Q: What does DFT (r2SCAN) give for ZrPdCuIn in F-43m?
A: The computed electronic band gap is 0.00 eV.

Q: What does OFR2 give for Al5PSb4 in R3m (+1.5% (0001) biaxial strain, out-of-plane dimension fixed)?
A: The computed electronic band gap is 0.40 eV.

Task: estimate the hybrid DFT (HSE06) result for La6CoSn2 in P-62m (-0.75% biaxial strain in the (0001) plane).
Answer: computed electronic band gap 0.00 eV

Task: estimate the hybrid DFT (HSE06) result for Cs3RbCdCr3Br12 in R-3.
Answer: computed electronic band gap 1.02 eV

Q: What does hybrid DFT (HSE06) give for C4H4Br2O2 in Pbca?
A: The computed electronic band gap is 3.27 eV.

Task: estimate the hybrid DFT (HSE06) result for Ba5Ti4TaO15 in Cmmm.
Answer: computed electronic band gap 0.00 eV

Q: What does GAM give for VCoGe2 in P4/nmm?
A: The computed electronic band gap is 0.00 eV.

Task: estimate the DFT (LDA) result for ScTaO4 in Cmmm (+1% uniaxial strain along [010]).
Answer: computed electronic band gap 2.53 eV

As measured, Os2Si3 (Pbcn) has a band gap of 2.3 eV (orthorhombic).
Q: What does SCAN give for Os2Si3 in Pbcn?
A: The computed electronic band gap is 0.85 eV.

Task: estimate the DFT (LDA) result for TiVN2 in R-3m.
Answer: computed electronic band gap 0.00 eV

Task: estimate the r2SCAN0 result for CaMg3O4 in Cmmm.
Answer: computed electronic band gap 7.27 eV

Task: estimate the hybrid DFT (HSE06) result for Cs3HfF7 in Cm.
Answer: computed electronic band gap 7.60 eV

Q: What does mBEEF give for TaCu6Al5 in Cmmm (biaxially strained by +0.8% in the (001) plane)?
A: The computed electronic band gap is 0.00 eV.

In experiments on Al0.5In0.5P (alloy, F-43m), the smallest direct gap is 2.61 eV (film, 6e+17 carriers per cm³, p-type cladding layer in laser structure, photoreflectance).
Q: What does hybrid DFT (HSE06) give for InAlP2 in P-4m2?
A: The computed electronic band gap is 2.27 eV.

Q: What does DFT-PBEsol give for Mn3Pt5 in P2/m?
A: The computed electronic band gap is 0.00 eV.

Task: estimate the hybrid DFT (HSE06) result for C10H11NOS in P-1.
Answer: computed electronic band gap 4.80 eV

Task: estimate the r2SCAN+U result for Fe5O8 in P-1.
Answer: computed electronic band gap 0.20 eV

Q: What does AM05 give for CdIn2SiN4 in I-42m (P = 5 GPa)?
A: The computed electronic band gap is 0.53 eV.

Task: estimate the hybrid DFT (HSE06) result for Ca4SbBr5 in Cmmm.
Answer: computed electronic band gap 2.46 eV

Q: What does hybrid DFT (HSE06) give for NbW3Ni4Ge4 in Pm (biaxially strained by -0.75% in the (001) plane)?
A: The computed electronic band gap is 0.00 eV.

Q: What does MS-B86bl give for PtNi5 in P-6m2 (biaxially strained by -1.5% in the (0001) plane)?
A: The computed electronic band gap is 0.00 eV.

Task: estimate the hybrid DFT (HSE06) result for PbZnSTe in I-4m2.
Answer: computed electronic band gap 0.32 eV

Measurements on unstrained CoPt (phase not stated) find a band gap of 0 eV (metallic, no gap).
Q: What does SOGGA give for fct CoPt (under +1.12% shear between [100] and [001])?
A: The computed electronic band gap is 0.00 eV.

Q: What does DFT (r2SCAN) give for Zr2CTe in R3m?
A: The computed electronic band gap is 0.00 eV.

Task: estimate the HISS result for EuI2 in Pnma.
Answer: computed electronic band gap 3.68 eV

Task: estimate the DFT (r2SCAN) result for Zr2Pt in Pnma.
Answer: computed electronic band gap 0.00 eV

Q: What does LDA (VWN) give for a (100)-oriented film of YZrAs (slab thickness of about 8 Å, surface indexed in the ordered cell)?
A: The computed electronic band gap is 0.00 eV.

Q: What does hybrid DFT (HSE06) give for Mo4S3SeTe4 in P3m1?
A: The computed electronic band gap is 0.00 eV.

Q: What does hybrid DFT (HSE06) give for MgCd2Hg2Se5 in I-4m2?
A: The computed electronic band gap is 0.97 eV.

Measurements on CuAlSe2 (I-42d) find a band gap of 2.5 eV (optical absorption and thermoreflectance).
Q: What does hybrid DFT (HSE06) give for chalcopyrite CuAlSe2?
A: The computed electronic band gap is 2.28 eV.

Task: estimate the r2SCAN+U result for Li3FeCr2O6 in C2/m.
Answer: computed electronic band gap 1.68 eV

Q: What does hybrid DFT (HSE06) give for Sr5OSe4 in I4/mmm (P = 1 GPa)?
A: The computed electronic band gap is 2.73 eV.